amorphous Hf79Si21 oxynitride with 7% N; r²SCAN+rVV10 (remark: a learned potential made the glass); density ρ: 8.04 g cm⁻³
YRu2Ge2 (I4/mmm); r2SCAN meta-GGA; density ρ: 8.213 g cm⁻³; average nearest-neighbor distance ⟨d$_{NN}$⟩: 2.584 Å; cell parameter a: 4.242 Å; lattice parameter c: 9.804 Å; mean distance between the yttrium site and the 18 closest atoms: 3.293 Å [lab value: a = 4.225, c = 9.837 Å (diffraction)]